Compound & Space group & Case & Functional & Remark & Magnetic moment per atom [μB/atom] & experimental value \\
\hline
Cd2CoF6 & P42/mnm & - & r2SCAN+U & - & 0.00 & - \\
AgHg & Pmma & - & r²SCAN & - & 0.00 & - \\
Sr$_{2}$Ca$_{3}$Mg$_{3}$ & Immm & - & r²SCAN & - & 0.06 & - \\
BiSbO$_{3}$ & P2$_{1}$/c & - & r²SCAN & - & 0.00 & - \\
Na$_{2}$BaMg(PO$_{4}$)$_{2}$ & P$\bar{3}$ & - & r²SCAN & - & 0.00 & - \\
RaNbF6 & C2/m & - & r²SCAN & - & 0.12 & - \\
Ba2AlUS6 & Fm-3m & - & r²SCAN & - & 0.00 & - \\
GaSb$_{3}$Te$_{6}$ & R3m & - & HSE06+D3 & - & 0.00 & - \\
ScZr7Ru & R3 & - & r²SCAN & - & 0.00 & - \\
LiCr$_{2}$(PO$_{4}$)$_{3}$ & Cc & - & r2SCAN+U & - & 0.22 & - \\
K3CuSb2 & C2/c & - & r²SCAN & - & 0.00 & - \\
CoVO$_{3}$ & P$\bar{1}$ & - & r2SCAN+U & - & 0.00 & - \\
TiSi$_{7}$As$_{8}$S$_{8}$ & P1 & - & rev-vdW-DF2 & - & 0.00 & - \\
HfCoBN & P4/nmm & - & r²SCAN & - & 0.00 & - \\
Si3As2S3 & P21/c & - & r2SCAN+rVV10 & - & 0.00 & - \\
UOsGa5 & P4/mmm & - & r²SCAN & - & 0.00 & - \\
Heusler Co$_{2}$VGa & - & - & r2SCAN+D4 & - & 0.50 & saturation moment per atom = 0.4825 μB (L2_1 cubic full Heusler, 0 K, vibrating sample magnetometry) \\
V$_{5}$Si$_{3}$ & I4/mcm & - & r2SCAN+D4 & - & 0.00 & - \\
KCu$_{3}$O$_{4}$ & C2/m & - & r²SCAN & - & 0.00 & - \\
Fe$_{2}$Pt$_{3}$Pd$_{2}$ & C2/m & ↑↑↓ & WC & - & 0.30 & - \\
GeSe2 & R-3m & - & r2SCAN+rVV10 & - & 0.00 & - \\
Nb$_{2}$MoCo & P4/mmm & - & r²SCAN & - & 0.34 & - \\
CdI2-type TiCl2 & P-3m1 & - & revPBE+D3 & in its own antiferromagnetic order & 0.00 & - \\
CsMnPO$_{4}$ & Pna2$_{1}$ & - & r2SCAN+U & - & 0.00 & - \\